Calculated properties

1. Y2SbO2 in I4/mmm: LDA elastic stiffness c33 136.5 GPa, elastic stiffness c44 27.49 GPa, ν_VRH 0.291, speed of sound (longitudinal, polycrystalline) 4.912 km/s, polycrystalline shear wave velocity 2.667 km/s, Debye temperature (elastic) 335.1 K
2. ZrNiGe2 in P4/nmm: HSE06 elastic stiffness c33 186.9 GPa, elastic stiffness c44 96.62 GPa, ν_VRH 0.265, speed of sound (longitudinal, polycrystalline) 5.389 km/s, polycrystalline shear wave velocity 3.048 km/s, Debye temperature (elastic) 400.0 K
3. Sr5Pt2Sn in I4/mcm: PBEsol elastic stiffness c33 47.06 GPa, elastic stiffness c44 20.60 GPa, ν_VRH 0.289, speed of sound (longitudinal, polycrystalline) 3.065 km/s, polycrystalline shear wave velocity 1.669 km/s, Debye temperature (elastic) 175.6 K
4. Co2TiSi2 in I4/mmm: r2SCAN elastic stiffness c33 366.3 GPa, elastic stiffness c44 93.52 GPa, ν_VRH 0.276, speed of sound (longitudinal, polycrystalline) 7.538 km/s, polycrystalline shear wave velocity 4.196 km/s, Debye temperature (elastic) 598.5 K
5. AgCu3Al2 in P3m1: PBEsol elastic stiffness c33 236.8 GPa, elastic stiffness c44 43.67 GPa, ν_VRH 0.354, speed of sound (longitudinal, polycrystalline) 5.035 km/s, polycrystalline shear wave velocity 2.391 km/s, Debye temperature (elastic) 335.5 K
6. chromium monoarsenide in Pnma: vdW-DF2 elastic stiffness c33 114 GPa, elastic stiffness c44 75.3 GPa, elastic stiffness c66 48.6 GPa
7. LaIrGa3 in I4mm: PBEsol elastic stiffness c33 156.8 GPa, elastic stiffness c44 33.06 GPa, ν_VRH 0.357, speed of sound (longitudinal, polycrystalline) 3.912 km/s, polycrystalline shear wave velocity 1.843 km/s, Debye temperature (elastic) 229.8 K
8. germanium: rVV10 elastic stiffness c33 95.7 GPa, elastic stiffness c44 50.6 GPa, elastic stiffness c66 50.6 GPa [experimental value: C44 68.3 GPa (diamond, 298 K, ultrasound)]
9. burnt lime: r2SCAN0 elastic stiffness c33 242 GPa, elastic stiffness c44 83.0 GPa, elastic stiffness c66 83.0 GPa [experimental value: C44 81 GPa (single crystal, single-crystal ultrasonics)]
10. Sc2P in P4/nmm: PBEsol elastic stiffness c33 244.3 GPa, elastic stiffness c44 69.43 GPa, ħω_p (directional average) 3.160 eV, ħω_p,ab 3.740 eV, unscreened plasma frequency along c 1.409 eV, orientation-averaged ρλ product 15.65 10⁻¹⁶ Ω m²
11. barium metagermanate in R-3m, same cell size and shape as BaSiO3: r2SCAN elastic stiffness c33 463.2 GPa, elastic stiffness c44 82.03 GPa, ν_VRH 0.284, speed of sound (longitudinal, polycrystalline) 6.820 km/s, polycrystalline shear wave velocity 3.743 km/s, Debye temperature (elastic) 545.0 K
12. In4GaN5 in R-3m: PBEsol elastic stiffness c33 369.4 GPa, elastic stiffness c44 98.79 GPa, ν_VRH 0.297, speed of sound (longitudinal, polycrystalline) 6.014 km/s, polycrystalline shear wave velocity 3.233 km/s, Debye temperature (elastic) 470.5 K
13. LaCoGa2Bi in P4/mmm: HSE06 elastic stiffness c33 125.3 GPa, elastic stiffness c44 22.62 GPa, ν_VRH 0.328, speed of sound (longitudinal, polycrystalline) 3.711 km/s, polycrystalline shear wave velocity 1.877 km/s, Debye temperature (elastic) 221.7 K
14. Sr2NiAuN in P4/mmm: PBEsol elastic stiffness c33 237.6 GPa, elastic stiffness c44 29.00 GPa, ħω_p (directional average) 3.751 eV, ħω_p,ab 2.976 eV, unscreened plasma frequency along c 4.949 eV, orientation-averaged ρλ product 17.01 10⁻¹⁶ Ω m²
15. Au2Pt7 in P-31m, same cell size and shape as Ru2Pt7: r2SCAN elastic stiffness c33 458.2 GPa, elastic stiffness c44 57.39 GPa, ν_VRH 0.401, speed of sound (longitudinal, polycrystalline) 4.377 km/s, polycrystalline shear wave velocity 1.781 km/s, Debye temperature (elastic) 244.1 K
16. chalcopyrite zinc germanium diarsenide: r2SCAN+D3 elastic stiffness c33 113 GPa, elastic stiffness c44 58.5 GPa, elastic stiffness c66 57.4 GPa
17. Ti2RuC in P6_3/mmc: r2SCAN elastic stiffness c33 411.9 GPa, elastic stiffness c44 32.54 GPa, ν_VRH 0.346, speed of sound (longitudinal, polycrystalline) 6.769 km/s, polycrystalline shear wave velocity 3.285 km/s, Debye temperature (elastic) 472.6 K
18. NaScTe2 in R-3m, same cell size and shape as NaLuTe2: r2SCAN elastic stiffness c33 42.54 GPa, elastic stiffness c44 15.70 GPa, ν_VRH 0.217, speed of sound (longitudinal, polycrystalline) 3.466 km/s, polycrystalline shear wave velocity 2.085 km/s, Debye temperature (elastic) 219.3 K
19. Zr2SnC MAX phase in P63/mmc: HSE06 elastic stiffness c33 244 GPa, elastic stiffness c44 98.4 GPa, elastic stiffness c66 90.3 GPa
20. calcite-type manganous carbonate: rVV10 elastic stiffness c33 121 GPa, elastic stiffness c44 39.7 GPa, elastic stiffness c66 57.8 GPa [experimental value: C33 133 GPa (Brillouin scattering), C44 44.5 GPa (Brillouin scattering), C66 66 GPa (Brillouin scattering)]
21. InAl3P3Sb in P3m1: LDA elastic stiffness c33 153.4 GPa, elastic stiffness c44 30.45 GPa, ν_VRH 0.278, Vickers hardness predicted by an empirical model 5.780 GPa, speed of sound (longitudinal, polycrystalline) 5.813 km/s, polycrystalline shear wave velocity 3.225 km/s
22. rock salt ytterbium(II) sulfide in Fm-3m: revTPSS elastic stiffness c33 198 GPa, elastic stiffness c44 39.5 GPa, elastic stiffness c66 39.5 GPa
23. dinickel orthosilicate spinel: vdW-DF3-opt2 elastic stiffness c33 345 GPa, elastic stiffness c44 85.2 GPa, elastic stiffness c66 85.2 GPa [experimental value: C44 106 GPa (spinel, single crystal, 298 K)]
24. Sc3SiO in P4/mbm: PBEsol elastic stiffness c33 194.0 GPa, elastic stiffness c44 56.87 GPa, maximum zone-centre vibrational frequency of the computational cell 484.5 cm-1, ν_VRH 0.261, speed of sound (longitudinal, polycrystalline) 7.470 km/s, polycrystalline shear wave velocity 4.252 km/s
25. La5P4S in I4/mmm: PBEsol elastic stiffness c33 189.7 GPa, elastic stiffness c44 31.60 GPa, ν_VRH 0.258, speed of sound (longitudinal, polycrystalline) 5.164 km/s, polycrystalline shear wave velocity 2.950 km/s, Debye temperature (elastic) 328.3 K
26. W3V in P4/mmm: PBEsol elastic stiffness c33 506.1 GPa, elastic stiffness c44 127.4 GPa, ν_VRH 0.302, speed of sound (longitudinal, polycrystalline) 5.360 km/s, polycrystalline shear wave velocity 2.855 km/s, Debye temperature (elastic) 384.9 K
27. dimagnesium silicide in Fm-3m: RPBE elastic stiffness c33 113 GPa, elastic stiffness c44 43.0 GPa, elastic stiffness c66 43.0 GPa [experimental value: C44 46.4 GPa (300 K)]
28. BaHgBi in P6_3/mmc: PBEsol elastic stiffness c33 30.55 GPa, elastic stiffness c44 19.30 GPa, ν_VRH 0.351, speed of sound (longitudinal, polycrystalline) 2.249 km/s, polycrystalline shear wave velocity 1.077 km/s, Debye temperature (elastic) 111.7 K
29. HfZr2B6 in P6/mmm: PBEsol elastic stiffness c33 458.8 GPa, elastic stiffness c44 272.2 GPa, ν_VRH 0.131, speed of sound (longitudinal, polycrystalline) 8.621 km/s, polycrystalline shear wave velocity 5.620 km/s, Debye temperature (elastic) 852.4 K
30. CsRbCa2AsSb in P4mm: PBEsol elastic stiffness c33 29.25 GPa, elastic stiffness c44 6.42 GPa, ν_VRH 0.271, speed of sound (longitudinal, polycrystalline) 3.028 km/s, polycrystalline shear wave velocity 1.697 km/s, Debye temperature (elastic) 167.5 K
31. Nb5Ta2 in R-3m: PBEsol elastic stiffness c33 230.2 GPa, elastic stiffness c44 53.61 GPa, ν_VRH 0.391, speed of sound (longitudinal, polycrystalline) 4.720 km/s, polycrystalline shear wave velocity 1.996 km/s, Debye temperature (elastic) 258.5 K
32. Ru3CuAl4 in P4/mmm: HSE06 elastic stiffness c33 316.6 GPa, elastic stiffness c44 116.0 GPa, ν_VRH 0.253